Computed values

C<sub>10</sub>H<sub>18</sub>O<sub>4</sub>S<sub>2</sub> [P2<sub>1</sub>/c, #14]
functional: HSE06 hybrid DFT
computed E<sub>g</sub> (direct): 5.94 eV
computed electronic band gap E<sub>g</sub> with SOC included: 5.91 eV

F<sub>6</sub>Fr<sub>2</sub>NaRu [Fm-3m, #225]
functional: r2SCAN meta-GGA
computed E<sub>g</sub> (direct): 0.80 eV
computed electronic band gap E<sub>g</sub> with SOC included: 0.79 eV

La<sub>2</sub>Na<sub>3</sub>Te<sub>6</sub>Tm [C2/m, #12]
functional: HSE06 hybrid DFT
remark: 4f levels left out
computed E<sub>g</sub> (direct): 2.40 eV
computed electronic band gap E<sub>g</sub> with SOC included: 1.76 eV
computed smallest direct gap including spin–orbit coupling (SOC): 2.30 eV

BaMg<sub>2</sub>O<sub>3</sub> [Immm, #71]
functional: HSE06 hybrid DFT
computed E<sub>g</sub> (direct): 4.93 eV
computed electronic band gap E<sub>g</sub> with SOC included: 4.71 eV

C<sub>2</sub>H<sub>6</sub>CsF<sub>2</sub>Ga [C2/c, #15]
functional: HSE06 hybrid DFT
computed E<sub>g</sub> (direct): 6.09 eV
computed electronic band gap E<sub>g</sub> with SOC included: 6.09 eV

Ba<sub>2</sub>S<sub>10</sub>Sb<sub>4</sub>Si [P4<sub>2</sub>/mbc, #135]
functional: r2SCAN+rVV10
computed E<sub>g</sub> (direct): 1.65 eV
computed electronic band gap E<sub>g</sub> with SOC included: 1.63 eV

F<sub>5</sub>Mn<sub>4</sub>O<sub>3</sub> [Imm2, #44]
functional: HSE06 hybrid DFT
computed E<sub>g</sub> (direct): 0.65 eV

CaPb<sub>2</sub>S<sub>3</sub> [Immm, #71]
functional: r2SCAN+rVV10
computed E<sub>g</sub> (direct): 1.73 eV
computed electronic band gap E<sub>g</sub> with SOC included: 1.01 eV

bixbyite Dy<sub>2</sub>O<sub>3</sub>
functional: PBE0
remark: 4f levels left out
computed E<sub>g</sub> (direct): 6.22 eV
observed: band gap 5.0 eV

delafossite CuGaO2 [R-3m]
functional: HSE06 hybrid DFT
computed E<sub>g</sub> (direct): 3.83 eV
computed electronic band gap E<sub>g</sub> with SOC included: 2.44 eV
observed: band gap 2.55 eV (powder, optical absorption); CuGaO2 (Pna21): optical gap 1.47 eV (at an unstated temperature, by diffuse reflectance, on a powder)

SrIrF6 [C2/m]
functional: HSE06 hybrid DFT
computed E<sub>g</sub> (direct): 2.16 eV

chalcopyrite AgAlS2 [I-42d]
functional: r2SCAN meta-GGA
computed E<sub>g</sub> (direct): 2.52 eV
observed: band gap 3.13 eV (single crystal, room-temperature gap)

gamma-CuI [F-43m]
functional: HSE06+D3
computed E<sub>g</sub> (direct): 2.74 eV
computed electronic band gap E<sub>g</sub> with SOC included: 2.51 eV
crystallographic density D<sub>x</sub>: 5.96 g/cm3
energy above the convex hull of competing phases: -55 meV per atom
observed: band gap 2.95 eV (298 K), density 5.68 g/cm³ (marshite, γ, sphalerite type)

At<sub>2</sub>PaTe<sub>2</sub> [C2/m, #12]
functional: HSE06 hybrid DFT
computed E<sub>g</sub> (direct): 1.24 eV

CdIn2GeN4 [I-42m]
functional: HSE06 hybrid DFT
computed E<sub>g</sub> (direct): 1.15 eV

monoclinic InNbO<sub>4</sub>
functional: r2SCANh
computed E<sub>g</sub> (direct): 4.79 eV
computed electronic band gap E<sub>g</sub> with SOC included: 4.67 eV
crystallographic density D<sub>x</sub>: 6.28 g/cm3
energy above the convex hull of competing phases: -59 meV per atom

S<sub>3</sub>SnSr [Pnma, #62]
functional: GW (G0W0@r2SCAN)
computed E<sub>g</sub> (direct): 2.13 eV
Z<sub>VBM</sub>: 0.75
quasiparticle weight at the conduction band minimum: 0.78
computed electronic band gap E<sub>g</sub> with SOC included: 1.84 eV
computed smallest direct gap including spin–orbit coupling (SOC): 2.13 eV

LaN<sub>3</sub>Os [P2<sub>1</sub>/c, #14]
functional: r2SCAN meta-GGA
computed E<sub>g</sub> (direct): 0.16 eV
computed electronic band gap E<sub>g</sub> with SOC included: 0.20 eV

NiSiF6·6H2O [R-3]
functional: HSE06 hybrid DFT
computed E<sub>g</sub> (direct): 6.79 eV

Br<sub>4</sub>KLiRb<sub>2</sub> [Imma, #74]
functional: HSE06 hybrid DFT
computed E<sub>g</sub> (direct): 5.36 eV
computed electronic band gap E<sub>g</sub> with SOC included: 5.19 eV
computed smallest direct gap including spin–orbit coupling (SOC): 5.19 eV

CaGe<sub>2</sub>O<sub>7</sub>Ti [C2, #5]
functional: HSE06 hybrid DFT
computed E<sub>g</sub> (direct): 5.00 eV
computed electronic band gap E<sub>g</sub> with SOC included: 4.94 eV

C<sub>22</sub>H<sub>40</sub>N<sub>6</sub>NiO<sub>2</sub> [P-1, #2]
functional: HSE06 hybrid DFT
computed E<sub>g</sub> (direct): 4.88 eV

C<sub>9</sub>H<sub>6</sub>F<sub>3</sub>NOS [P2<sub>1</sub>, #4]
functional: HSE06 hybrid DFT
computed E<sub>g</sub> (direct): 4.34 eV
computed electronic band gap E<sub>g</sub> with SOC included: 4.34 eV

C<sub>17</sub>H<sub>13</sub>NO<sub>5</sub> [P-1, #2]
functional: HSE06 hybrid DFT
computed E<sub>g</sub> (direct): 2.81 eV
computed electronic band gap E<sub>g</sub> with SOC included: 2.74 eV